Computed values

We ran r2SCAN on Cs₂IrO₆Pd in P3̄m1, trigonal and found that its energy above hull is 6 meV/atom, its cohesive energy is 4.00 eV/atom, its density is 5.92 g/cm³ and its formation energy with spin-orbit coupling is -1.045 eV/atom.
We ran r2SCAN on Bi₂MgO₅ in P2₁/c, monoclinic and found that its energy above hull is 97 meV/atom, its cohesive energy is 4.04 eV/atom, its density is 7.40 g/cm³ and its formation energy with spin-orbit coupling is -1.362 eV/atom.
We ran r2SCAN on Am₂O₅RaZn in I4/mcm, tetragonal and found that its energy above hull is 45 meV/atom, its cohesive energy is 5.12 eV/atom, its density is 10.65 g/cm³ and its formation energy with spin-orbit coupling is -2.748 eV/atom.
When Eu2Sn2O7 (Fd-3m) is measured, the formation enthalpy is -2889 kJ/mol (drop solution calorimetry with the oxides' enthalpies). We ran r2SCAN on pyrochlore europium stannate and found that its energy above hull is 0.0 meV/atom, its cohesive energy is 5.35 eV/atom, its density is 7.48 g/cm³ and its formation energy with spin-orbit coupling is -2.560 eV/atom.
When BeP₄Si₂Zn in I4̄, tetragonal is calculated with r2SCAN, the energy above hull is 10 meV/atom, the cohesive energy is 3.94 eV/atom and the density is 2.97 g/cm³.
We ran r2SCAN+rVV10 on Br₃ClOs in Cc, monoclinic and found that its energy above hull is 45 meV/atom, its cohesive energy is 3.17 eV/atom, its density is 5.76 g/cm³ and its formation energy with spin-orbit coupling is -0.308 eV/atom.
When CeI₈PbTl₂ in P2/m, monoclinic is calculated with r2SCAN+rVV10, the energy above hull is 90 meV/atom, the cohesive energy is 2.89 eV/atom, the density is 5.43 g/cm³ and the formation energy with spin-orbit coupling is -0.860 eV/atom.
When ordered GaAl₂O₅ in Pnnm, orthorhombic is calculated with r2SCAN, the energy above hull is 111 meV/atom, the cohesive energy is 5.64 eV/atom and the density is 3.52 g/cm³.